Formula & Space group & System & Functional & Remark & Result & observed \\
\hline
Ti4Os5Ge & C2/m & (310) surface & r2SCAN & - & surface energy 3.03 J/m2 & - \\
In$_2$MgNaCl$_5$ & No. 36 & - & r²SCAN+rVV10 & - & volume 26.4 Å³/atom & - \\
AlBS3 & Cmc21 & - & r²SCAN+rVV10 & - & electron mass (along a) 0.18 m_e; electron mass (along b) 2.5 m_e; electron mass (along c) 2.6 m_e & - \\
C$_6$H$_{20}$N$_6$O$_8$Pt & No. 2 & - & r²SCAN+rVV10 & - & formation energy -0.33 eV/atom & - \\
NbHfN$_2$ (010) surface & No. 57 & 10.5 Å thick & HISS+SOC & - & density of states within about 0.2 eV of the Fermi level 0.207 states/eV per atom & - \\
Zn$_2$Cu$_4$Si$_2$Se$_5$S$_3$ & No. 1 & - & PBEsol & without LO-TO splitting & highest zone-center phonon 474 cm-1 & - \\
FeCuLa$_2$O$_6$ (11$\bar{2}$0) surface & No. 148 & - & r2SCAN & - & surface ionization energy 5.30 eV & - \\
NaCl-type SrPo & - & - & HSE06+D3 & - & volume 37.6 Å³/atom & volume = 39.23 Å³/atom (diffraction) \\
Sc$_6$SiTe$_2$ & No. 62 & - & r2SCAN & - & states at the Fermi level per eV per atom of its element (Sc 3d) 0.77; states at the Fermi level per eV per atom of its element (Si 3p) 0.067; states at the Fermi level per eV per atom of its element (Te 5s) 0.004; states at the Fermi level per eV per atom of its element (Te 5p) 0.038 & - \\
Bi$_3$O$_4$Br & No. 52 & - & HSE06 & - & calculated least direct gap 3.59 eV; calculated band gap with spin-orbit coupling 3.32 eV; calculated least direct gap with spin-orbit coupling 3.32 eV & - \\
Mo$_4$Nd$_2$TlLiO$_{16}$ & No. 15 & Dy on the Nd site, at the allowed chemical potentials that minimize its formation energy & r²SCAN with HSE06 band edges & - & formation energy with Fermi level in mid gap 0.17 eV & - \\
Dy$_4$Si$_2$O$_7$S$_3$ & No. 141 & - & HSE06 & 4f levels left out & calculated least direct gap 3.61 eV & - \\